First-principles data

Task: estimate the PBEsol result for Al1 Ga2 Zr1 [Fm$\bar{3}$m, No. 225].
Answer: min. optical phonon freq. at Γ (imag. as negative) 114.5 1/cm

Task: estimate the r2SCAN result for Cs2 F6 Hg1 Zn1 [R$\bar{3}$m, No. 166].
Answer: mass per unit volume 5.94 g/cm³, E$_{compound}$ − E$_{competing}$ phases 11 meV/atom and cohesion energy 3.35 eV atom⁻¹

Task: estimate the LDA result for rocksalt strontium monotelluride [Fm$\bar{3}$m, No. 225].
Answer: calculated min. direct gap 2.584 eV
When SrTe (Fm-3m) is measured, the smallest direct gap is 3.6 eV (optical spectroscopy).

Q: What does r2SCAN give for Ba1 Ir2 Si2 (001) [I4/mmm, No. 139] (another cut of the same face)?
A: The surface formation energy is 1.02 J/m^2.

Task: estimate the PBE result for NiAs-type scandium monotelluride (+3% (0001) biaxial strain, out-of-plane dimension fixed).
Answer: min. optical phonon freq. at Γ (imag. as negative) 108.1 1/cm

Q: What does PBEsol give for Eu1 O8 P2 Si1 [C2/m, No. 12]?
A: The E$_{g}$ (PBEsol, f bands excluded, Hubbard-I valence) is 5.4 eV.

Q: What does PET-OMAD-S (machine-learned potential) give for Li1 Mg2 Pt1 [Fm$\bar{3}$m, No. 225] (ε$_{biax}$ = +1% in the (111) plane) (remark: without LO-TO splitting)?
A: The top zone-centre optical mode is 364 1/cm.

Q: What does r²SCAN+U+rVV10 give for Cl6 Tc1 W1 [P$\bar{3}$1m, No. 162]?
A: The mass per unit volume is 4.43 g/cm³ and the E$_{compound}$ − E$_{competing}$ phases is 11 meV/atom.